r²SCAN predicts that VFe [Fd-3m] (no spin) has a volume of 11.4 Å³/atom. As measured, VFe (Pm-3m) has a volume of 12.32 Å³/atom (diffraction).
LDA predicts that TiS3 [Cmcm] (+1.5% biaxial strain in the (010) plane) has a volume of 17.9 Å³/atom. As measured, unstrained TiS3 (P21/m) has a volume of 18.12 Å³/atom (293 K, diffraction).
HSE06 predicts that orthorhombic W₃C (tritungsten carbide) [Pnma] has a volume of 12.9 Å³/atom.
r2SCAN+rVV10 gives monoclinic C₅H₁₂BrNO [P2₁/m] a volume of 9.5 Å³/atom. Measurements on C5H12BrNO (P21/m) find a volume of 10.03 Å³/atom (293 K, diffraction).
PET-OMat-S (machine-learned potential) gives cubic Pb₃As₄ [P4̄3m] a volume of 31.0 Å³/atom.
PET-OMat-S (machine-learned potential) predicts that cubic AlTe (aluminium monotelluride) [Fm3̄m] has a volume of 25.1 Å³/atom.
rVV10 gives I-copper tungsten sulfide [I4̄2m] a volume of 21.6 Å³/atom.
optB88-vdW gives NbPt2 [Immm] a volume of 16.1 Å³/atom. When it is measured, the volume is 15.60 Å³/atom (diffraction).
r2SCAN+D3(BJ)-ATM predicts that tetragonal BaIn₂Te₄ [P4/nbm] has a volume of 37.8 Å³/atom.
r²SCAN predicts that rhombohedral SrTiPd₂Bi₂ [R3m] has a volume of 24.9 Å³/atom.
PBE0 predicts that A15 triniobium germanide [Pm3̄n] has a volume of 16.8 Å³/atom. When it is measured, the volume is 17.25 Å³/atom (diffraction).
r²SCAN gives orthorhombic CsVSe₃ [C222₁] a volume of 29.2 Å³/atom.
LDA predicts that rhombohedral C₃I₃P₃ [R3̄c] (under an applied pressure of 3 GPa) has a volume of 22.3 Å³/atom.
r²SCAN predicts that orthorhombic KNiNp₂S₄ [Cmcm] has a volume of 23.2 Å³/atom.
r²SCAN predicts that monoclinic ScZr₃C₃Br₂ [P2₁/m] has a volume of 17.1 Å³/atom.
r²SCAN predicts that tetragonal RaCuSF [P4/nmm] has a volume of 20.2 Å³/atom.
r²SCAN gives cubic Fe₃PtO [Pm3̄m] a volume of 12.2 Å³/atom.
PBEsol gives trigonal Zn₅HgSe₃Te₃ [P3m1] (under an applied pressure of 1 GPa) a volume of 25.6 Å³/atom.
PET-OMat-S (machine-learned potential) gives CeRu2CP [Cmcm] (+0.75% biaxial strain in the (001) plane) a volume of 15.3 Å³/atom.
r²SCAN gives rhombohedral Mg₂Co₃Ga [R3̄m] (ε_biax = +1% in the (0001) plane) a volume of 14.1 Å³/atom.
r²SCAN predicts that orthorhombic FeHf₅Te₃ [Pnma] has a volume of 24.6 Å³/atom.
PBEsol gives YIn2Ga2N5 [Imm2] a volume of 14.2 Å³/atom.
r²SCAN gives Ag2Ga2S3Te [C2] (+1.5% biaxial strain in the (001) plane) a volume of 23.9 Å³/atom.
r²SCAN gives Ir2SiO6 [P63/mcm] a volume of 13.1 Å³/atom.